Calculated properties

Compound & Space group & Case & Functional & Remark & Cell volume per atom [Å³ per atom] & experimental value \\
\hline
Sr$_2$Zn$_2$Sb$_2$O & P6$_3$/mmc, #194 & - & r2SCAN & - & 24.2 & - \\
Au$_2$AgGa & P-4m2, #115 & - & r2SCAN & - & 17.9 & - \\
L12 VPd$_3$ & - & +2.4% biaxial strain in the (111) plane & SevenNet-0 (machine-learned potential) & not the ground state & 15.3 & unstrained VPd3 (I4/mmm): volume 14.34 Å³/atom (diffraction) \\
Hf$_2$NbGa & P4/mmm, #123 & - & r2SCAN & - & 19.1 & - \\
MoPd$_2$ & Immm, #71 & - & SevenNet-0 (machine-learned potential) & - & 15.2 & - \\
NaSr$_2$BiO & P4/mmm, #123 & - & r2SCAN+rVV10 & - & 24.9 & - \\
La$_2$Cr$_2$B$_3$ & R-3m, #166 & - & r2SCAN & - & 16.8 & - \\
Fe$_4$Co$_5$ & I4/mmm, #139 & - & r2SCAN & - & 11.4 & - \\
In$_3$Al$_4$AsP$_6$ & R3m, #160 & - & r2SCAN & - & 23.0 & - \\
YNiSi & Pnma, #62 & - & r2SCAN & - & 17.0 & - \\
K2Ba3Nb2Re2O13 & I4/mmm & - & r2SCAN & - & 13.7 & - \\
Co3TiS5 & C2/m & - & r2SCAN+rVV10 & - & 15.3 & - \\